Computed values

Ca3 Na1 O5 Ti1 (space group C2/m, no. 12) | DFT (r2SCAN) | computed band gap: 0.62 eV
Cd1 Li2 Sb2 Zn1 (space group P-4m2, no. 115) | hybrid DFT (HSE06) | computed band gap: 0.89 eV
TlAs (space group C2/m) | r2SCAN+rVV10 | computed band gap: 0.00 eV
O7 Se2 Sr2 (space group P21, no. 4) | DFT (r2SCAN) | computed band gap: 4.20 eV
Br1 Cu1 Te2 (space group P21/c, no. 14) | hybrid DFT (HSE06) | computed band gap: 1.32 eV [experimental value: optical gap 1.2 eV (single crystal, 298 K, spectral reflectance)]
Ag2HgI4 (space group I-4) | HSE06+D3 | computed band gap: 2.24 eV [experimental value: Ag2HgI4 (I-4): band gap 2.45 eV (nanostructure, diffuse reflectance)]
ordered InTe0.5S0.5 (space group Pmn21, no. 31), (100) surface plane, film thickness 8.5 Å | DFT (PBEsol) | computed band gap: 1.13 eV
Hf1 N8 Si5 (space group Pm, no. 6) | DFT (PBE) | computed band gap: 2.87 eV
rhombohedral aluminum carbide, uniaxial strain ε = +1.6% along [0001] | hybrid DFT (HSE06) | computed band gap: 2.16 eV [experimental value: unstrained Al4C3 (R-3m): band gap 2.3 eV (single crystal, optical absorption)]
barium titanate (space group Amm2, no. 38), biaxially strained by -1% in the (001) plane | HSE03 | computed band gap: 3.52 eV [experimental value: unstrained BaTiO3 (tetragonal, P4mm): band gap 3.3 eV]
Al1 Ga1 Pd1 (space group F-43m, no. 216) | DFT (r2SCAN) | computed band gap: 0.00 eV
niobium monoxide (space group Pm-3m, no. 221) | DFT-LDA | computed band gap: 0.00 eV [experimental value: band gap 0 eV (a metal, no gap)]
magnesium telluride (space group P42/mnm, no. 136) | hybrid DFT (HSE06) | computed band gap: 3.32 eV [experimental value: MgTe (phase not stated): band gap 3.49 eV]
Al1 As1 B1 Sb1 (space group Pmm2, no. 25) | r2SCAN+rVV10 | computed band gap: 0.00 eV
B1 Rh1 Zr1 (space group P63/mmc, no. 194) | DFT (r2SCAN) | computed band gap: 0.00 eV
As1 B2 N1 (space group P-4m2, no. 115), +2% biaxial (100) strain at constant perpendicular cell length | revTPSS | computed band gap: 0.00 eV
C1 Hf1 N2 Ti2 (space group Imm2, no. 44), (010) surface plane, film thickness 6.5 Å | DFT (r2SCAN) | computed band gap: 0.00 eV
B8 U1 Y1 (space group Cmmm, no. 65) | DFT (r2SCAN) | computed band gap: 0.00 eV
mercury selenide (space group C2/c, no. 15) | hybrid DFT (HSE06) | computed band gap: 1.79 eV [experimental value: HgSe (F-43m): band gap 0.0 eV (zero-gap material)]
Mo1 O6 Te1 Zn1 (space group P21212, no. 18) | hybrid DFT (HSE06) | computed band gap: 4.21 eV
Mn2HgSn (space group Pmmm), +4.5% biaxial strain in the (100) plane, other dimensions held | DFT (PBE) | computed band gap: 0.00 eV
As3 Os1 P1 Si4 (space group P1, no. 1) | hybrid DFT (HSE06) | computed band gap: 2.01 eV
Zr2Se3 (space group R-3m) | r2SCAN+D4 | computed band gap: 0.00 eV
ICl (space group P21/c) | hybrid DFT (HSE06) | computed band gap: 2.69 eV